{"compound": "Al3GaBP5", "space_group": "R3m", "method": "r2SCAN meta-GGA", "remark": "without LO-TO splitting", "highest Γ-point phonon frequency [cm⁻¹]": 725}
{"compound": "Cu3Au-type Mn3Ge", "system": "under biaxial strain of +2% in the (001) plane", "method": "DFT (PBEsol)", "remark": "without LO-TO splitting", "highest Γ-point phonon frequency [cm⁻¹]": 306}
{"compound": "4H-tin(IV) selenide", "space_group": "P6_3mc", "method": "r²SCAN+rVV10", "remark": "without LO-TO splitting", "highest Γ-point phonon frequency [cm⁻¹]": 259}
{"compound": "ordered Mg0.5Hg0.5Te0.125S0.125Se0.75", "space_group": "Cm", "method": "MACE-MPA-0 (machine-learned potential)", "remark": "without LO-TO splitting", "highest Γ-point phonon frequency [cm⁻¹]": 304}
{"compound": "Bi2PS", "space_group": "R-3m", "system": "using the Bi2AsS cell parameters", "method": "PET-MAD-S 1.6 (machine-learned potential)", "remark": "doubtful: it relaxed to a cell whose proportions differ from the given one's by over 8%; without LO-TO splitting", "highest Γ-point phonon frequency [cm⁻¹]": 211}
{"compound": "rock-salt PbTe", "space_group": "Fm-3m", "system": "+2.25% uniaxial strain along [110], other dimensions held", "method": "r2SCAN meta-GGA", "remark": "without LO-TO splitting", "highest Γ-point phonon frequency [cm⁻¹]": 17, "observed": "unstrained PbTe (Fm-3m): highest zone-centre phonon = 31.7 cm⁻¹ (a transverse optical mode, at 300 K)"}
{"compound": "Ag2BaF8", "space_group": "I-4", "method": "r2SCAN meta-GGA", "remark": "without LO-TO splitting", "highest Γ-point phonon frequency [cm⁻¹]": 614}
{"compound": "CuNb2Sb3", "space_group": "P-4m2", "system": "+0.75% uniaxial strain along [001]", "method": "DFT (PBEsol)", "remark": "without LO-TO splitting", "highest Γ-point phonon frequency [cm⁻¹]": 226}
{"compound": "VFe3", "space_group": "Pm-3m", "system": "+1% uniaxial strain along [111], other dimensions held", "method": "r2SCAN meta-GGA", "remark": "doubtful; without LO-TO splitting", "highest Γ-point phonon frequency [cm⁻¹]": 326}
{"compound": "Ni5Pd4Fe4", "space_group": "I4/m", "method": "PET-OMat-S (machine-learned potential)", "remark": "without LO-TO splitting", "highest Γ-point phonon frequency [cm⁻¹]": 256}
{"compound": "olivine iron thiosilicate", "method": "r2SCAN meta-GGA", "remark": "without LO-TO splitting", "highest Γ-point phonon frequency [cm⁻¹]": 537}
{"compound": "NbSe2Br2", "space_group": "C2/m", "method": "PET-OMAD-S+D3(BJ) (machine-learned potential)", "remark": "doubtful: it relaxed to a cell whose proportions differ from the given one's by over 8%; without LO-TO splitting", "highest Γ-point phonon frequency [cm⁻¹]": 333}
{"compound": "CoW", "space_group": "Pm-3m", "method": "r2SCAN meta-GGA", "remark": "not the ground state; without LO-TO splitting", "highest Γ-point phonon frequency [cm⁻¹]": 225}
{"compound": "PbBaTe2", "space_group": "R-3m", "method": "DFT-LDA", "remark": "without LO-TO splitting", "highest Γ-point phonon frequency [cm⁻¹]": 107}
{"compound": "spinel CdCr2O4", "space_group": "Fd-3m", "method": "r²SCAN+U", "remark": "without LO-TO splitting", "highest Γ-point phonon frequency [cm⁻¹]": 692, "observed": "highest zone-centre phonon = 647 cm⁻¹ (cubic spinel, single crystal, 290 K, Raman scattering)"}
{"compound": "LiTl2RhBr6", "space_group": "P-3m1", "method": "r²SCAN+rVV10", "remark": "without LO-TO splitting", "highest Γ-point phonon frequency [cm⁻¹]": 313}